Computed values

Within PBEsol + SOC, Hf2Au [I4/mmm] is found to have an a-axis resistivity at room temperature of 31 μΩ-cm and a resistivity parallel to c at room temperature of 33 μΩ-cm. Within r²SCAN, BaZnAsF [P4/nmm] (at 300 K) is found to have a phonon frequency below which 50% of the heat is carried for a grain size of 100 nm of 62 1/cm and a phonon frequency below which 90% of the heat is carried for a grain size of 100 nm of 164 1/cm. Within r²SCAN, NaHo2Te3 [P3m1] is found to have a shear elastic modulus of 22 GPa and a modulus of elasticity of 56 GPa. LiLa4NiO8 [Cmmm] was studied in r2SCAN+U, where its absolute value of the nuclear quadrupole coupling constant of nickel equals 11.5 MHz and its position of the highest-frequency peak in the nickel NQR spectrum equals 5.77 MHz. Experiment gives BiVO2(SeO3)2 (P21/c) a volume of 13.71 Å³/atom (293 K, diffraction). BiVO2(SeO3)2 [P21/c] was studied in HSEsol, where its volume per atom equals 13 Å³/atom. the (110) rock-salt ThSb surface (top layer half a plane of ThSb, then ThSb) was studied in r2SCAN+rVV10, where its specific surface energy equals 1.2 J m⁻². Within r2SCAN + SOC, holes in Ag3SiF7 [Cm] (remark: The undoped crystal's own electrons and holes change the coefficient by 10 μV/K or more up to 10¹⁸ per cm³ at 900 K, and the second set's often at heavier doping and lower temperature too. Those values hang on the gap, and on giving electrons and holes the same relaxation time. r2SCAN usually makes a gap too narrow. HSE06 gives these bands a gap of 2.96 eV; The holes are so heavy that they may hop rather than move in bands, which the calculation assumes) is found to have a Seebeck coefficient (1e+18 cm⁻³ doping, 600 K) of 805 uV/K, a Seebeck coefficient (1e+19 cm⁻³ doping, 600 K) of 607 uV/K, a Seebeck coefficient (1e+20 cm⁻³ doping, 600 K) of 408 uV/K and a Seebeck coefficient (1e+21 cm⁻³ doping, 600 K) of 211 uV/K. Within r2SCAN+rVV10, MgInGaSe4 [I-4] is found to have an average phonon frequency of the Mg atoms of 248 1/cm, an average phonon frequency of the In atoms of 127 1/cm, an average phonon frequency of the Ga atoms of 177 1/cm and an average phonon frequency of the Se atoms of 144 1/cm.